{"formula": "cubic Rb₃YF₆(1 1 0) surface", "sg": "Fm3̄m", "case": "top layer 2 F, then Rb₃YF₂", "xc": "r2SCAN meta-GGA", "outward shift δz of outer F atoms with respect to mid-slab [Å]": -0.44}
{"formula": "cubic ordered HgS₀.₂₅Se₀.₇₅", "sg": "P4̄3m", "xc": "HSE06 hybrid DFT", "calculated band-gap energy [eV]": 0.00}
{"formula": "monoclinic B₂O₃ (boron trioxide)", "sg": "C2/m", "xc": "r²SCAN+rVV10 shifted to the HSE06 gap", "direct absorption onset at α = 1 μm⁻¹ [eV]": 7.64, "calculated absorption onset energy minus bandgap [eV]": 1.10, "direct absorption onset at α = 10 μm⁻¹ [eV]": 8.84, "optical absorption coefficient for vertical transitions at a wavelength of 589 nm [per μm]": 0.00, "ideal solar cell efficiency η (thickness L = 0.5 μm, direct absorption) [%]": 0.0}
{"formula": "monoclinic ZrVS₄", "sg": "C2/m", "xc": "r²SCAN+rVV10", "closest interlayer contact distance [Å]": 3.46}
{"formula": "matlockite-type calcium hydride bromide", "xc": "r²SCAN+rVV10", "average Bader charge of Ca [e]": 1.53, "average Bader charge of H [e]": -0.73, "average Bader charge of Br [e]": -0.79}
{"formula": "amorphous Si31Ge20Te49", "xc": "r2SCAN meta-GGA", "remark": "a learned potential made the glass", "static relative permittivity ε_r": 16.140}
{"formula": "Sn(100) on LiF(001) (rock salt structure)", "xc": "r²SCAN+rVV10", "remark": "this method failed a lab check: a work of adhesion's change between two substrates", "interfacial work of separation [J/m²]": 0.29, "work of adhesion (lesser of the work of separation and twice the metal surface energy) [J/m²]": 0.29, "θ_c [°]": 121}
{"formula": "orthorhombic ordered PbSe₀.₅Te₀.₅", "sg": "Pmn2₁", "xc": "HSE06 hybrid DFT", "calculated band-gap energy [eV]": 0.88, "lab value": "PbSe0.5Te0.5 (alloy, Fm-3m): band gap = 0.3 eV (300 K, optical gap)"}
{"formula": "monoclinic Cs₂LaPuSe₄", "sg": "P2/m", "xc": "r²SCAN+rVV10", "EFG tensor eigenvalue V_zz for La [×10²¹ V/m²]": 5.11, "asymmetry parameter of the electric field gradient at La": 0.16, "La quadrupolar coupling constant C_Q (absolute value) [MHz]": 25.5, "max. NQR freq. (La) [MHz]": 5.44}
{"formula": "NaVN2", "sg": "I-42d", "xc": "r2SCAN meta-GGA", "calculated band-gap energy [eV]": 1.75}
{"formula": "B2 cesium iodide", "xc": "PET-OMat (a learned potential that was trained on PBE), at its own relaxed structure and not DFT's", "formation enthalpy [eV/atom]": -1.54, "lab value": "formation enthalpy = -337 kJ/mol (298 K)"}
{"formula": "monoclinic KVMoO₆", "sg": "Cc", "xc": "r2SCAN meta-GGA", "density ρ [g/cm3]": 3.52, "formation energy with respect to competing phases [meV atom⁻¹]": 19}